DFT results

We ran r2SCAN+U and HSE06 on Sr2FeSbO6 (I4/m, tetragonal) (remark: has imaginary modes) and found that its electronic contribution to the dielectric constant is 4.26, its ionic dielectric constant is 17.3, its refraction index is 2.06, its Δn is 0.021, its reflectivity below the band gap is 0.121 and its αel is 15.5 Å³ per formula unit.

When RbGe3NbO9 (P-6c2, hexagonal) is calculated with DFT (r2SCAN), the electronic contribution to the dielectric constant is 3.14, the ionic dielectric constant is 6.70, the refraction index is 1.77, the Δn is 0.101, the reflectivity below the band gap is 0.078 and the αel is 22.0 Å³ per formula unit.

We ran DFT (r2SCAN) on olivine-type NaErGeO4 and found that its electronic contribution to the dielectric constant is 3.08, its ionic dielectric constant is 5.18, its refraction index is 1.75, its Δn is 0.042, its reflectivity below the band gap is 0.075 and its αel is 9.24 Å³ per formula unit.

We ran hybrid DFT (HSE06) on Li2Al2Si3O10·2H2O (Fdd2, orthorhombic) and found that its electronic contribution to the dielectric constant is 2.21, its refraction index is 1.49, its Δn is 0.009, its reflectivity below the band gap is 0.038 and its αel is 18.1 Å³ per formula unit.

We ran DFT (r2SCAN) on Cu2ZnSnSeS3 (P1, triclinic) and found that its electronic contribution to the dielectric constant is 10.1, its ionic dielectric constant is 2.59, its refraction index is 3.18, its Δn is 0.070, its reflectivity below the band gap is 0.272 and its αel is 29.6 Å³ per formula unit.

We ran r2SCANh on Zn5TeSe4 (I-4, tetragonal) and found that its electronic contribution to the dielectric constant is 6.37, its lowest zone-center optical phonon frequency is 74 cm⁻¹ and its max. Gamma-point phonon frequency (incl. LO/TO splitting) is 244 cm⁻¹.

We ran r2SCAN+U and HSE06 on BaCo2(AsO4)2 (barium cobalt arsenate) (R-3, rhombohedral) and found that its electronic contribution to the dielectric constant is 3.32, its ionic dielectric constant is 7.36, its refraction index is 1.82, its Δn is 0.051, its reflectivity below the band gap is 0.085 and its αel is 17.8 Å³ per formula unit.

When ZnScGaO4 (R3m, rhombohedral) is calculated with hybrid DFT (HSE06), the electronic contribution to the dielectric constant is 3.74, the refraction index is 1.93, the Δn is 0.028, the reflectivity below the band gap is 0.101 and the αel is 8.99 Å³ per formula unit.

When Sr2Pb2YCu3O8 (Pmna, orthorhombic) is calculated with hybrid DFT (HSE06), the electronic contribution to the dielectric constant is 5.39, the refraction index is 2.32, the Δn is 0.099, the reflectivity below the band gap is 0.158 and the αel is 32.5 Å³ per formula unit.

When wurtzite GaSb (P63mc) is calculated with r2SCAN and r2SCAN+rVV10, the electronic contribution to the dielectric constant is 13.9, the ionic dielectric constant is 1.02, the refraction index is 3.73, the Δn is 0.049, the reflectivity below the band gap is 0.334 and the αel is 11.0 Å³ per formula unit. Experimentally, GaSb (F-43m) has a refractive index of 3.8 (at 2200 nm). Experimentally, GaSb (cubic, F-43m) has an electronic permittivity of 14.4.

We ran hybrid DFT (HSE06) on glaserite-type K3TmV2O8 and found that its electronic contribution to the dielectric constant is 3.04, its refraction index is 1.74, its Δn is 0.000, its reflectivity below the band gap is 0.073 and its αel is 21.6 Å³ per formula unit.

We ran r2SCAN and r2SCAN+rVV10 on ZnGe2F6 (C2/c, monoclinic) and found that its electronic contribution to the dielectric constant is 2.39, its ionic dielectric constant is 3.68, its refraction index is 1.55, its Δn is 0.052, its reflectivity below the band gap is 0.046 and its αel is 11.5 Å³ per formula unit.

When YAgW2O8 (C2/m, monoclinic) is calculated with DFT (r2SCAN), the electronic contribution to the dielectric constant is 4.46, the ionic dielectric constant is 11.0, the refraction index is 2.11, the Δn is 0.118, the reflectivity below the band gap is 0.128 and the αel is 19.5 Å³ per formula unit.

We ran DFT (r2SCAN) on BaMoO4 (barium molybdate(VI)) (I41/amd, tetragonal) and found that its electronic contribution to the dielectric constant is 2.99, its ionic dielectric constant is 4.15, its refraction index is 1.73, its Δn is 0.114, its reflectivity below the band gap is 0.071 and its αel is 10.9 Å³ per formula unit.

When AgMgGaSe3 (Cm, monoclinic) is calculated with r2SCAN and r2SCAN+rVV10, the electronic contribution to the dielectric constant is 6.31, the ionic dielectric constant is 2.62, the refraction index is 2.51, the Δn is 0.061, the reflectivity below the band gap is 0.185 and the αel is 22.9 Å³ per formula unit.

When Ca(BrO3)2·H2O (P21/c, monoclinic) is calculated with r2SCAN0, the electronic contribution to the dielectric constant is 2.63, the lowest zone-center optical phonon frequency is 42 cm⁻¹ and the max. Gamma-point phonon frequency (incl. LO/TO splitting) is 3811 cm⁻¹.

When Ag2ZnSiTe4 (I-4, tetragonal) is calculated with r2SCAN and r2SCAN+rVV10, the electronic contribution to the dielectric constant is 9.26, the ionic dielectric constant is 1.87, the refraction index is 3.04, the Δn is 0.007, the reflectivity below the band gap is 0.255 and the αel is 41.1 Å³ per formula unit.

When CrTiSnO6 (P42nm, tetragonal) is calculated with hybrid DFT (HSE06), the electronic contribution to the dielectric constant is 6.04, the refraction index is 2.46, the Δn is 0.007, the reflectivity below the band gap is 0.178 and the αel is 14.4 Å³ per formula unit.

When pyrochlore terbium titanate is calculated with hybrid DFT (HSE06), the electronic contribution to the dielectric constant is 4.91, the refraction index is 2.22, the Δn is 0.000, the reflectivity below the band gap is 0.143 and the αel is 17.5 Å³ per formula unit.

When Ba2InSbS5 (Cmc21, orthorhombic) is calculated with hybrid DFT (HSE06), the electronic contribution to the dielectric constant is 6.23, the refraction index is 2.50, the Δn is 0.295, the reflectivity below the band gap is 0.183 and the αel is 36.6 Å³ per formula unit.

When FeAl2 (Fddd, orthorhombic) is calculated with r2SCAN and HSE06, the electronic contribution to the dielectric constant is 33.6, the ionic dielectric constant is 25.9, the refraction index is 5.80, the Δn is 0.625, the reflectivity below the band gap is 0.498 and the αel is 8.55 Å³ per formula unit. As measured, FeAl2 (P-1) has a refractive index of 1.8 (at 505 nm, interference layer reflectometry).

When TlNbOBr4 (C2, monoclinic) is calculated with hybrid DFT (HSE06), the electronic contribution to the dielectric constant is 4.90, the refraction index is 2.21, the Δn is 0.311, the reflectivity below the band gap is 0.142 and the αel is 25.5 Å³ per formula unit.

When rock salt sodium bromide (Fm-3m, cubic) is calculated with hybrid DFT (HSE06), the electronic contribution to the dielectric constant is 2.69. Experiment gives NaBr (Fm-3m) an electronic permittivity of 2.62 (NaCl structure, square of refractive index).

When K2CaV2O7 (P-1) is calculated with DFT (r2SCAN), the electronic contribution to the dielectric constant is 3.01, the ionic dielectric constant is 4.66, the refraction index is 1.74, the Δn is 0.026, the reflectivity below the band gap is 0.072 and the αel is 18.5 Å³ per formula unit.

When Pb2CdUO6 (P21/c) is calculated with DFT (r2SCAN), the electronic contribution to the dielectric constant is 5.64, the ionic dielectric constant is 34.3, the refraction index is 2.37, the Δn is 0.088, the reflectivity below the band gap is 0.166 and the αel is 22.3 Å³ per formula unit.

We ran DFT (r2SCAN) on ScSnF7 (P21, monoclinic) and found that its electronic contribution to the dielectric constant is 2.34, its ionic dielectric constant is 5.88, its refraction index is 1.53, its Δn is 0.021, its reflectivity below the band gap is 0.044 and its αel is 8.76 Å³ per formula unit.

When Ti4O7 (P1) is calculated with hybrid DFT (HSE06), the electronic contribution to the dielectric constant is 7.24, the refraction index is 2.69, the Δn is 0.468, the reflectivity below the band gap is 0.210 and the αel is 19.1 Å³ per formula unit.

When Y7CoI12 (R-3, rhombohedral) is calculated with hybrid DFT (HSE06), the electronic contribution to the dielectric constant is 6.15, the refraction index is 2.48, the Δn is 0.180, the reflectivity below the band gap is 0.181 and the αel is 110 Å³ per formula unit.

We ran DFT (r2SCAN) on antifluorite Li2Se (Fm-3m) and found that its electronic contribution to the dielectric constant is 4.01, its ionic dielectric constant is 3.57, its refraction index is 2.00, its Δn is 0.000, its reflectivity below the band gap is 0.111 and its αel is 6.40 Å³ per formula unit.

We ran hybrid DFT (HSE06) on SnSe2 (Fd-3m) and found that its electronic contribution to the dielectric constant is 8.12, its refraction index is 2.85, its Δn is 0.000, its reflectivity below the band gap is 0.231 and its αel is 13.4 Å³ per formula unit. In the lab, SnSe2 (CdI2 type, P-3m1) shows a size of the birefringence of 0.38 (single crystal, at 1000 nm). In the lab, SnSe2 (P-3m1) shows an electronic permittivity of 9.4 (along c, infrared reflectivity) and a refractive index of 3.26 (at 589 nm, middle principal value).

When Mn2As2O7 (manganese(II) diarsenate) (C2/m, monoclinic) is calculated with r2SCAN+U and HSE06 (remark: has imaginary modes), the electronic contribution to the dielectric constant is 3.25, the refraction index is 1.80, the Δn is 0.029, the reflectivity below the band gap is 0.082, the αel is 14.3 Å³ per formula unit and the highest LO frequency of the IR-active modes is 1026 cm⁻¹.

We ran hybrid DFT (HSE06) on Dy2O3 (dysprosium sesquioxide) (P-3m1, trigonal) and found that its electronic contribution to the dielectric constant is 3.97, its refraction index is 1.99, its Δn is 0.041, its reflectivity below the band gap is 0.110 and its αel is 7.98 Å³ per formula unit. In experiments on Dy2O3 (Ia-3), the electronic permittivity is 3.42 (optical region, evaporated thin film) and the refractive index is 1.9757 (single crystal, at 589.3 nm, small-prism refractometry).